First-principles data

the RPA on formation and cohesion (on r²SCAN's orbitals) gives monoclinic Zr<sub>2</sub>Se<sub>3</sub>S<sub>3</sub> [#6] (remark: from hcp Zr) a RPA formation energy of -1.32 eV per atom.
the RPA on formation and cohesion (on r²SCAN's orbitals) gives tetragonal indium(II) telluride [#140] a RPA formation energy of -0.38 eV per atom and a RPA atomization energy per atom of 2.73 eV per atom. As measured, it has a formation enthalpy of -71.2 kJ/mol (298.15 K, direct synthesis in a calorimetric bomb).
the RPA on formation and cohesion (on r²SCAN's orbitals) predicts that MnPt [P4/mmm] (remark: from α-Mn) has a RPA formation energy of -0.729 eV per atom.
the RPA on formation and cohesion (on r²SCAN's orbitals) gives tetragonal Hf<sub>5</sub>MnRu<sub>4</sub> [#123] (remark: from α-Mn) a RPA formation energy of -0.69 eV per atom.
the RPA on formation and cohesion (on r²SCAN's orbitals) predicts that monoclinic Cs<sub>2</sub>HgS<sub>2</sub> [#12] has a RPA formation energy of -1.02 eV per atom.
the RPA on formation and cohesion (on r²SCAN's orbitals) predicts that Ti<sub>2</sub>GaC MAX phase (remark: from hcp Ti) has a RPA formation energy of -0.80 eV per atom.